Calculated properties

- copper metagermanate (CuGeO3) (space group R-3): DFT (r2SCAN) (remark: without LO-TO splitting) ω_max(Γ) 869 1/cm [experiment: CuGeO3 (orthorhombic, non-dimerized, Pmma): highest zone-centre phonon 890.9 cm⁻¹ (single crystal, inelastic neutron scattering)]
- MgNbZnIn (space group Pmmm): DFT (r2SCAN) bulk elastic modulus 102 GPa
- silver titanium fluoride (Ag3TiF9) (space group Cc): DFT (r2SCAN) effective electron mass in the c direction 3.7 mₑ, electron effective mass along b 8.0 mₑ
- nickel palladium vanadium oxide (NiPdV2O8) (space group P-3m1): r2SCAN+U and HSE06 electronic contribution to the dielectric constant 5.59, phonon contribution to the static permittivity 5.39, optical index n 2.36, Δn 0.253, sub-gap reflectivity R 0.164, electronic dipole polarizability 21.4 Å³ per formula unit
- ordered Hf0.5Ti0.5F3 (space group R-3m): r2SCAN+U electron DOS effective mass 2.0 mₑ, effective density of states in the conduction band at 300 K 7.2e+19 per cm³, energy offset of the next same-spin conduction band 0.23 eV, hole effective mass mh* 16 mₑ, valence-band density-of-states effective mass 21 mₑ, Nv at 300 K 2.3e+21 per cm³
- cesium rubidium copper chloride (CsRb2CuCl5) (space group Ibam): r2SCAN+rVV10 net spin moment 0.11 μB/atom
- intermetallic SrCa2Au2 (space group P4/mbm): DFT (r2SCAN) ε″ (interband, 0.5 eV) 57, ε″ (interband, 0.75 eV) 39, ε″ (interband, 1 eV) 35, ε″ (interband, 1.25 eV) 28, ε″ (interband, 1.5 eV) 20, ε″ (interband, 2 eV) 7.9
- BaO2Se2SrZn2 (space group P3m1): hybrid DFT (HSE06) electronic contribution to the dielectric constant 4.65, optical index n 2.16, Δn 0.218, sub-gap reflectivity R 0.134, electronic dipole polarizability 22.9 Å³ per formula unit
- Li3BS3 (space group Pnma), at 300 K: DFT (r2SCAN) third- to second-order force ratio F3/F2 in percent at classical thermal displacements 20, Γ_4ph as a percentage of Γ_total for heat-carrying phonons 12, wave-like tunneling share of κL in percent 8
- nickel palladium phosphide (NiPdP) (space group P-62m): DFT (r2SCAN) superconducting gap Δ 0.30 meV, relative width of the superconducting gap distribution 22 %, London magnetic penetration depth 63 nm, coherence length 150 nm, electronic specific heat coefficient γ including electron-phonon enhancement 7.3 mJ/(K² mol of formula units), density of states at the Fermi level for both spins 0.65 per eV per atom
- Y2IrCuC (space group P4/mmm): DFT (r2SCAN) unscreened free-carrier plasma energy ħω_p 3.96 eV, minimum unscreened plasma energy over polarizations 3.86 eV, position of the lowest plasmon resonance 11.35 eV, solar-weighted absorptance of an optically thick sample 50 %, VLT (10 nm film) 33 %, spectral width of the hyperbolic regime 0.00 eV
- intermetallic Sr2Au3Zn4Sn (space group P-4m2): DFT (r2SCAN) average Bader volume of Sr 19.3 Å3, average Bader volume of Au 28.4 Å3, average Bader volume of Zn 16.8 Å3, average Bader volume of Sn 25.8 Å3
- bismuth copper magnesium sulfide (BiCuMgS3) (space group P2_1/m): r2SCAN shifted to the HSE06 gap refractive index in the long-wavelength limit 3.21, electronic contribution to the dielectric constant 10.3, 589 nm refractive index 3.66, static electronic birefringence 0.484, birefringence at 589 nm 0.938, direct-transition absorption onset at α = 1 × 10⁴ cm⁻¹ 1.46 eV
- barium tantalum selenide (BaTa2Se6) (space group P-31m): r2SCAN+rVV10 electron DOS effective mass 5.9 mₑ, effective density of states in the conduction band at 300 K 3.6e+20 per cm³, energy of the next conduction band above the lowest one 0.11 eV, hole effective mass mh* 0.67 mₑ, valence-band density-of-states effective mass 2.2 mₑ, Nv at 300 K 8.4e+19 per cm³
- Mg4Nb2O9 (space group P-3c1), Cl on O's site, site 12g at 0.03 0.35 0.92: r2SCAN with HSE06 band edges unpaired-spin count for q = +1 0.00, unpaired-spin count for q = 0 1, unpaired-spin count for q = -1 0.00
- Ca3HfRh4 (space group P4/mmm): DFT (r2SCAN) EFG Vzz (Hf) 6.33 ×10²¹ V/m², Hf quadrupolar asymmetry parameter ηQ 0.00, Hf quadrupolar coupling magnitude 516 MHz, position of the highest-frequency peak in the hafnium NQR spectrum 111 MHz